DFT results

## MgCuGe in No. 129
r2SCAN meta-GGA results
net magnetic moment μ: 0.0 μB/atom

## ZnIn<sub>2</sub>S<sub>4</sub> in No. 160
r2SCAN+rVV10 results
calculated energy gap: 0.6 eV
measured: ZnIn2S4 (phase not stated): band gap = 2.99 eV (single crystal, 91 K)

## Ni<sub>2</sub>TeO<sub>6</sub> in No. 149, double counting: following, kelvin: 600
PBEsol+DMFT at 600 K, paramagnetic results
calculated paramagnetic-phase band gap from dynamical mean-field theory: 1.4 eV
max. long-lived local moment m<sub>z</sub> (DMFT, PM phase): 1.8 μB
largest single-axis instantaneous local moment from dynamical mean-field theory: 1.87 μB

## K<sub>2</sub>ZnO<sub>2</sub> in No. 72
the Bethe-Salpeter equation (on r2SCAN's bands) results
BSE binding energy of the lowest singlet exciton: 0.568 eV
E(first bright exciton) − E(S<sub>1</sub>): 0.000 meV
first bright exciton's total oscillator strength: 0.50 per nm³
oscillator strength f of the lowest-energy bright exciton, maximized over light polarization: 1.5 per nm³
energy of the lowest singlet exciton relative to the lowest triplet: 184.3 meV

## NiB<sub>4</sub> in No. 58
r2SCAN meta-GGA results
net magnetic moment μ: 0.0 μB/atom

## monoclinic MoTe<sub>2</sub>
r2SCAN+rVV10 results
enthalpy of formation: -0.3 eV per atom
measured: formation enthalpy = -84 kJ/mol (powder, 298.15 K, quoted from O'Hare and Hope)

## ZrO2: monoclinic ZrO2 with 1 N and 3 H added, and 2 O removed, in charge state +2, structure adc0dd
PBEsol results
net change in energy since the start: -3.96 eV

## Sc<sub>3</sub>ZrSi<sub>8</sub> in No. 25
r2SCAN meta-GGA results
bulk modulus B: 100 GPa

## YNiGa4 in Cmcm
r2SCAN meta-GGA results
crystallographic density D<sub>x</sub>: 7.02 g/cc
decomposition energy ΔE<sub>d</sub> (compound minus competing phases): 8 meV atom⁻¹
cohesive energy E<sub>c</sub>: 3.92 eV per atom
N(E<sub>F</sub>): 0.30 per eV per atom

## CuGaSnSe4 in I-4
HSE06 hybrid DFT results
calculated direct band gap: 1.41 eV

## LiGa<sub>3</sub> in No. 221, same cell size and shape as ScGa<sub>3</sub>
GGA-PBEsol results
mean NN distance: 2.867 Å
mean distance between the lithium site and the 12 closest atoms: 2.867 Å

## Hg(NH<sub>2</sub>)Br in No. 51
HSE06 hybrid DFT results
calculated energy gap: 3.3 eV

## YSeCl in No. 59
an optimally tuned hybrid (PBE-based) results
tuned short-range Hartree–Fock exchange fraction: 36.7 %
position variance ⟨r²⟩ − ⟨r⟩² of the tuning Wannier function: 2.44 Å²

## NdThP3Se in P21/m
GGA-PBEsol results
f-electron excitation energy to the unoccupied bands in the Hubbard-I approximation: 5.9 eV

## FeCrVO7 in R3
r2SCAN+U results
average volume per atom: 16 Å³ per atom

## EuTl<sub>2</sub> in No. 194
DFT-LDA results
maximum atom-resolved spin moment: 6.791 μB

## Sr<sub>2</sub>AgSi<sub>3</sub> in No. 69
r2SCAN, for the best-conducting or the mean polarisation results
energy ħω_pl of the lowest plasma resonance (highest-conductivity or mean polarisation): 12.73 eV

## Hf<sub>3</sub>TaC<sub>4</sub> in No. 221
GGA-PBEsol results
bulk modulus B: 280 GPa

## Ti2MoCN2 in I4/mmm
GGA-PBEsol results
lowest zone-center optical phonon frequency (negative if imaginary): 161.3 cm^-1

## TmOF in No. 166
GGA-PBEsol results
remark: 4f levels left out
calculated direct band gap: 5.27 eV

## Fe3Si in Pm-3m
r2SCAN meta-GGA results
crystallographic density D<sub>x</sub>: 6.98 g/cc
cohesive energy E<sub>c</sub>: 4.87 eV per atom
N(E<sub>F</sub>): 0.48 per eV per atom
measured: Fe3Si (Fm-3m): density = 7.181 g/cm³ (X-ray)

## CsPtHg<sub>3</sub> in No. 221
r2SCAN+rVV10 results
average volume per atom: 30 Å³ per atom

## CaBeBr<sub>4</sub> in No. 63
HSE06 hybrid DFT results
calculated direct band gap: 5.16 eV

## MgCdTe<sub>2</sub> (11-20) in No. 160, thickness t = 4.6 Å
HSE06 hybrid DFT results
calculated smallest direct gap: 3.133 eV